When chromium on the scandium site in rhombohedral ScLu$_3$O$_6$ in R$\bar{3}$, No. 148 (3a site at (0, 0, 0)) is calculated with r²SCAN with HSE06 band edges (remark: Its formation energy is below zero at every Fermi level, so either the crystal takes up this defect in bulk, or a competing phase that would limit it isn't listed), the (+2/+3) level relative to the valence band maximum is 0.22 eV, the (+2/+3) level's depth below the conduction band minimum is 5.73 eV, the (+1/+2) level relative to the valence band maximum is 0.91 eV, the (+1/+2) level's depth below the conduction band minimum is 5.04 eV, the (0/+1) level relative to the valence band maximum is 1.94 eV and the (0/+1) level's depth below the conduction band minimum is 4.02 eV.

When the tetragonal WOCl$_4$ (120) surface in I4, No. 79 is calculated with r²SCAN+rVV10, the surface formation energy is 0.13 J/m^2.

We ran r²SCAN+SOC on cubic InFe$_4$Sc in F$\bar{4}$3m, No. 216 and found that its spin magnetization is 1.26 T.

We ran r²SCAN on tetragonal Al$_3$Co$_2$W in P4/mmm, No. 123 (remark: doubtful) and found that its Voigt–Reuss–Hill shear modulus is 67.95 GPa, its E$_{VRH}$ is 182.4 GPa, its isotropic Poisson ratio (VRH) is 0.343, its v$_L$ (polycrystal) is 5.801 km s⁻¹, its speed of sound (shear waves, polycrystal) is 2.839 km s⁻¹ and its Debye temperature from elastic constants is 408.4 K.

When SrEuF4 in P4/mmm is calculated with r²SCAN+U, the average spin moment m$_s$ per Eu site including the moments it induces is 6.99 Bohr magnetons.

When a neutral F vacancy in SrZnF4 in I41/a (F-rich) is calculated with r²SCAN, the formation energy before geometry optimization is 6.05 eV and the change in total magnetic moment is 1 Bohr magnetons.

When monoclinic Al$_4$Tc in Cm, No. 8 is calculated with r²SCAN, the absorptive part ε$_2$ of the interband dielectric function averaged from 800 to 2500 nm is 20.

When orthorhombic RbI$_3$ in Pnma, No. 62 is calculated with r²SCAN+rVV10, the effective hole mass parallel to a is 2.1 mₑ, the hole eff. mass (b direction) is 3.5 mₑ and the hole effective mass along the c axis is 4.8 mₑ.

We ran HSE06 on AgGaO2 in I-42d (+2.4% uniaxial strain along [110]) and found that its calculated energy band gap is 1.65 eV. As measured, unstrained AgGaO2 (3-layer polytype, R-3m) has a band gap of 2.5 eV (powder, diffuse reflectance).

We ran r²SCAN+rVV10 on Sr4SnSe5 in I4 and found that its calculated min. direct gap is 2.23 eV and its calculated E$_g$^SOC is 2.12 eV.

We ran r²SCAN on orthorhombic Co$_2$Ti$_3$Sc in Pmc2$_1$, No. 26 and found that its V/N is 15.7 Å3/atom.

We ran r²SCAN on tetragonal Zn$_4$PdIr$_2$ in I4/mmm, No. 139 and found that its elastic constant C$_{11}$ is 229 GPa, its elastic constant C$_{12}$ is 140 GPa, its elastic constant C$_{13}$ is 139 GPa, its elastic constant C$_{33}$ is 259 GPa, its elastic constant C$_{44}$ is 100 GPa and its elastic constant C$_{66}$ is 107 GPa.

We ran r²SCAN+U on monoclinic FeLi$_3$P$_8$O$_{24}$ in C2, No. 5 and found that its local magnetic moment on Fe is 4.09 Bohr magnetons.

We ran r²SCAN on rhombohedral Pd$_9$Mg$_2$Y in R$\bar{3}$m, No. 166 and found that its closest Pd–Pd contact distance is 2.58 angstrom, its shortest Mg–Pd bond length is 3.02 angstrom and its shortest Y–Pd bond length is 3.02 angstrom.

We ran r²SCAN with HSE06 band edges on an oxygen monovacancy in triclinic PbNa$_4$O$_4$ in P$\bar{1}$, No. 2 (2i site, fractional coordinates 0.01, 0.69, 0.62, growth regime where this defect forms most readily) (remark: further charges may be stable) and found that its defect formation energy ΔH$_D$,q (q = +2, E$_F$ = E$_V$) is -2.33 eV, its defect formation energy ΔH$_D$,q (q = +1, E$_F$ = E$_V$) is -1.17 eV and its defect formation energy ΔH$_D$,q (q = 0, E$_F$ = E$_V$) is 0.36 eV.

We ran r²SCAN on TmAuGe in P63mc and found that its interband ε$_2$ at 3 eV is 15 and its interband ε$_2$ at 5 eV is 9.9.

When hexagonal Rb$_2$Si$_4$O$_9$ in P6$_3$/m, No. 176 is calculated with r²SCAN, the principal EFG component V$_{zz}$ at the Rb site is 6.99 ×10²¹ V/m², the asymmetry parameter of the electric field gradient at Rb is 0.00, the magnitude of C$_Q$(Rb) is 22.6 MHz and the highest Rb NQR frequency is 11.3 MHz.

When monoclinic Sn$_4$Au$_3$ in C2/m, No. 12 is calculated with r²SCAN, the ratio of absorption cross-section to particle volume for a small sphere suspended in water at wavelengths of 400 to 700 nm is 11 μm²/μm³ and the ratio of absorption cross-section to particle volume for a small sphere suspended in water at wavelengths of 700 to 1350 nm is 2.7 μm²/μm³.

When interstitial Cu in NdPO4 in P6222 is calculated with r²SCAN (remark: in a cell of 18 atoms), the Cu binding energy (one added atom) is -3.19 eV and the volume occupied by a single inserted Cu atom is -7.6 Å³.

We ran r²SCAN on cubic InCuPtNi in F$\bar{4}$3m, No. 216 and found that its N(E$_F$) including spin-orbit coupling is 0.47 per eV per atom.

When triclinic Li$_2$CrVP$_2$O$_{10}$H$_2$ in P$\bar{1}$, No. 2 is calculated with r²SCAN+U shifted to the HSE06 gap, the refractive index n at 25° from [010] (λ = 589 nm) is 1.75, the refractive index at 589 nm for light polarized along c is 1.77 and the RI at 589 nm (vibration direction 38° from a) is 1.77.

We ran r²SCAN+rVV10 on C13H9ClOS in P21 and found that its bulk modulus K is 12 GPa.

We ran r²SCAN on NaHg2O2I in P6222 (remark: signs depend on the cell's orientation) and found that its Pockels tensor component r$_{41}$ is -0.02 pm/V.

When cubic Rh$_3$Ir in Pm$\bar{3}$m, No. 221 is calculated with vdW-DF3-opt1, the V/N is 13.8 Å3/atom.